Computed values

Q: What does LDA give for LiSi2N3 [Cmc21]?
A: The volume is 9.5 Å³/atom.

Q: What does SevenNet-0 (machine-learned potential) give for GaAlPAs [Pmm2] (at 3 GPa)?
A: The volume is 21.3 Å³/atom.

Q: What does r2SCAN give for LiZrCoSn [F-43m]?
A: The volume is 15.3 Å³/atom.

Q: What does PBEsol give for YZnSn [P63/mmc]?
A: The volume is 21.7 Å³/atom.

Q: What does r²SCAN+D3(BJ)-ATM give for HfSiO4 (hafnium orthosilicate) [P4/nbm]?
A: The volume is 9.6 Å³/atom.
In experiments on HfSiO4 (I41/amd), the volume is 10.73 Å³/atom (diffraction).

Task: estimate the r2SCAN result for Co4Sn5 [C2/m] (NM calculation).
Answer: volume 17.2 Å³/atom

Task: estimate the EAM (force field) result for FePt3 [I4/mmm] (under biaxial strain of -0.75% in the (001) plane).
Answer: volume 13.8 Å³/atom
As measured, unstrained FePt3 (Pm-3m) has a volume of 14.42 Å³/atom (diffraction).

Q: What does r2SCAN give for SrAl2C2 [P-3m1]?
A: The volume is 14.1 Å³/atom.

Task: estimate the PBEsol result for LaAlTeSe [Pm] (-1.5% uniaxial strain along [010]).
Answer: volume 26.1 Å³/atom

Task: estimate the r²SCAN+rVV10 result for MgAl2Se4 [R-3m].
Answer: volume 24.0 Å³/atom

Q: What does r2SCAN give for Sr2IrBiO6 [P-1] (remark: not the ground state; doubtful)?
A: The volume is 14.3 Å³/atom.

Task: estimate the r2SCAN result for Sc4SnC2Sb [P-6m2].
Answer: volume 18.1 Å³/atom